Computed values

Task: estimate the r2SCAN meta-GGA result for Y5Ga2Si2 in Cmce.
Answer: mean net atomic charge of Y from Bader analysis 1.52 e, mean net atomic charge of Ga from Bader analysis -1.88 e and mean net atomic charge of Si from Bader analysis -1.93 e

Task: estimate the r2SCAN+rVV10 result for orthorhombic C2H2Cs2N10 in P212121, no. 19.
Answer: electron effective mass along c 4.3 mₑ, effective mass of electrons along the crystallographic a axis 7.1 mₑ and m_e*[010] 11 mₑ

Task: estimate the r2SCAN meta-GGA result for Ti3Ni4Ga2 in P-3m1.
Answer: ε_1 at 633 nm 8.3 and ε_2 at 633 nm 17

Task: estimate the r2SCAN meta-GGA result for C15 Al2Ho.
Answer: interband ε_2 at 3 eV 16 and interband ε_2 at 5 eV 6.6

Q: What does r2SCAN+rVV10 give for trigonal In3Tl6Br14 in P3, no. 143?
A: The average volume of thallium atoms by Bader partitioning is 31.4 Å^3, the average volume of indium atoms by Bader partitioning is 19.2 Å^3 and the average volume of bromine atoms by Bader partitioning is 38.0 Å^3.

Task: estimate the r2SCAN with HSE06 band edges result for a H interstitial defect (H_i) in α-calcium pentafluoroaluminate.
Answer: zero-phonon line (ZPL) for hole capture at q = -1 6.20 eV, d_FC (hole capture, initial charge state -1) 3.73 eV, mean phonon energy of the q → q + 1 hole-capture transition with q = -1 48 meV, HR factor S, lower limit (h⁺ capture, charge state -1) 78.1, classical activation energy for non-radiative capture of a hole by the defect with charge -1 0.41 eV and photoluminescence peak energy for radiative recombination of a valence-band hole with the defect in charge state -1 2.47 eV

Task: estimate the r2SCAN+rVV10 result for triclinic InHg2TlBr4 in P1, no. 1.
Answer: V_zz at the Tl nucleus -10.8 ×10²¹ V/m², V_zz at the In nucleus 3.72 ×10²¹ V/m², asymmetry parameter of the electric field gradient at In 0.96, size of the In NMR quadrupolar coupling C_Q 69.4 MHz and highest ν_NQR(In) 10.7 MHz

Q: What does r2SCAN+rVV10 give for tetragonal Bi5LaCa2 in I4/mmm, no. 139?
A: The spectral extent of optical hyperbolicity is 0.00 eV and the absorptive part ε_2 of the interband dielectric function averaged from 800 to 2500 nm is 28.

Q: What does r2SCAN meta-GGA give for monoclinic Zn6CuPt3 in P21/m, no. 11?
A: The platinum 5d density of states at the Fermi energy per eV per platinum atom is 0.23, the copper 3d density of states at the Fermi energy per eV per copper atom is 0.097 and the zinc 3d density of states at the Fermi energy per eV per zinc atom is 0.008.

Task: estimate the r2SCAN meta-GGA result for a cubic Os4TaSc3(110) slab in Im-3m, no. 229.
Answer: surface energy per unit area 2.52 J/m²

Q: What does r2SCAN meta-GGA give for GeRu2O6 in P21/c?
A: The D_calc is 6.76 g/cm3, the energy relative to competing phases is 7 meV atom⁻¹, the cohesive energy per atom is 5.12 eV atom⁻¹ and the electronic DOS g(E_F) is 0.22 per eV per atom.

Q: What does r2SCAN meta-GGA give for orthorhombic GaIn2Pt2PdZr3 in Amm2, no. 38 (remark: metallic, and in good metals electrons carry most of the heat)?
A: The bulk/shear modulus ratio is 2.23, the longitudinal speed of sound is 4.77 km s⁻¹, the transverse elastic wave velocity v_t is 2.53 km s⁻¹, the Debye sound velocity v_D is 2.83 km s⁻¹, the Debye temperature is 316 K and the glass limit of κ_lat is 0.77 W/m-K.

Q: What does r2SCAN+rVV10 give for monoclinic Ti2UNa2Te6 in C2/m, no. 12?
A: The E_F-referenced center of mass of the occupied Te 5s partial DOS is -11.10 eV, the Te 5p electron count per atom (filled states) is 4.6 and the E_F-referenced center of mass of the occupied Te 5p partial DOS is -2.71 eV.

Task: estimate the r2SCAN meta-GGA result for hexagonal PdMgLa in P-62m, no. 189.
Answer: optical absorption per unit volume of a small spherical particle in water between 400 and 700 nm 25 μm²/μm³ and optical absorption per unit volume of a small spherical particle in water between 700 and 1350 nm 5.6 μm²/μm³

Task: estimate the HSE06 hybrid DFT result for a neutral missing Se atom (VSe) (site 3 of 3) in rhombohedral ordered ZnS0.625Se0.375 in R3m, no. 160 (48-atom cell).
Answer: computed widest band gap in the vicinity of the Fermi level 2.359 eV and computed HOMO-LUMO energy gap ΔE_HL 2.359 eV

Q: What does GGA-PBEsol give for NaLi2YP2 in P-3m1?
A: The frequency of the lowest Γ-point optical mode (negative values denote imaginary frequencies) is 139.2 cm^-1.

Q: What does r2SCAN meta-GGA give for monoclinic V4Ba3O13 in C2/c, no. 15?
A: The position of the strongest infrared absorption band is 808 cm^-1, the integrated intensity of the strongest infrared absorption band is 3298 km/mol, the total infrared intensity is 14321 km/mol and the highest polar LO phonon frequency is 986 cm^-1.

Task: estimate the HSE06 hybrid DFT result for Si on Ga's site next to Sn on Ga's site in beta-Ga2O3 in C2/m (remark: shallow levels aren't counted).
Answer: energetically favoured charge state throughout the gap 2 e

Task: estimate the DD-RSH-CAM result for a H self-interstitial (H_i) in monoclinic Li2HPO3·H2O in P21/c, no. 14.
Answer: ε(+/-) − E_v 6.52 eV and E_c − ε(+/-) 4.34 eV

Q: What does r2SCAN meta-GGA give for tetragonal Zn4Au3AgLa2 in P-4m2, no. 115?
A: The ρλ along the worst axis is 27.0 ×10⁻¹⁶ Ω m².

Task: estimate the r2SCAN+U and HSE06 result for orthorhombic VCsOF3 in Pbam, no. 55.
Answer: ε(0) 6.8

Task: estimate the r2SCAN meta-GGA result for orthorhombic AlZnON in Pmc21, no. 26.
Answer: vibrational contribution to the free energy at 50 K 79 meV atom⁻¹, vibrational contribution to the free energy at 100 K 78 meV atom⁻¹, vibrational contribution to the free energy at 200 K 71 meV atom⁻¹, vibrational contribution to the free energy at 298 K 58 meV atom⁻¹, vibrational contribution to the free energy at 600 K -16 meV atom⁻¹ and vibrational contribution to the free energy at 1000 K -168 meV atom⁻¹

Q: What does EAM (force field) give for orthorhombic Mo13Ti3 in Amm2, no. 38?
A: The bulk modulus B is 228 GPa.

Q: What does r2SCAN meta-GGA give for the (310) surface of KRh4Sb12 in Im-3?
A: The surface energy per unit area is 0.82 J/m².

Task: estimate the r2SCAN meta-GGA result for monoclinic FeZr5 in C2/m, no. 12.
Answer: volume dependence of the magnetic moment, ∂ln m/∂ln V 1.89 and bulk modulus 95.4 GPa

Task: estimate the HSE06+D3 result for O1-nickel dioxide (+3% uniaxial strain along [0001]).
Answer: unit-cell edge length a 2.759 Å, D_calc 4.831 g/cm3, ⟨d_NN⟩ 1.847 Å, minimum first-shell distance around O 1.847 Å and longest O–neighbour distance in the first coordination sphere 1.847 Å

Task: estimate the r2SCAN meta-GGA result for Ti3FeNi2 in P4/mmm.
Answer: optical absorption per unit volume of a small spherical particle in water between 400 and 700 nm 11 μm²/μm³ and optical absorption per unit volume of a small spherical particle in water between 700 and 1350 nm 7.0 μm²/μm³

Q: What does r2SCAN+rVV10 give for 1T-titanium diselenide?
A: The atomic volume is 22.1 Å^3/atom.
In experiments on it, the volume is 21.60 Å³/atom (diffraction).

Task: estimate the r2SCAN meta-GGA result for cubic Ru4La3Ge4 in I-43m, no. 217.
Answer: lanthanum 5d density of states at the Fermi energy per eV per lanthanum atom 0.79, lanthanum 4f density of states at the Fermi energy per eV per lanthanum atom 0.13, ruthenium 4d density of states at the Fermi energy per eV per ruthenium atom 1.05, germanium 4s density of states at the Fermi energy per eV per germanium atom 0.063 and germanium 4p density of states at the Fermi energy per eV per germanium atom 0.35

Task: estimate the r2SCAN+rVV10 result for Ba2MgBiAs in Cmc21 (at 300 K).
Answer: median phonon group velocity (heat-carrying modes, κ_max direction) 1.3 km s⁻¹ and median lifetime of the phonons responsible for heat conduction along the easiest heat-flow direction 15 ps

Q: What does MACE-MPA-0 (machine-learned potential) give for orthorhombic Ni4Pd3 in Immm, no. 71?
A: The atomic volume is 12.9 Å^3/atom.

Q: What does r2SCAN with spin–orbit coupling give for conduction electrons in monoclinic Sn4Ca3SrO12 in Pm, no. 6?
A: The thermoelectric power at 900 K and a carrier density of 1e+18 cm⁻³ is -522 μV K⁻¹, the thermoelectric power at 900 K and a carrier density of 1e+19 cm⁻³ is -326 μV K⁻¹ and the thermoelectric power at 900 K and a carrier density of 1e+20 cm⁻³ is -146 μV K⁻¹.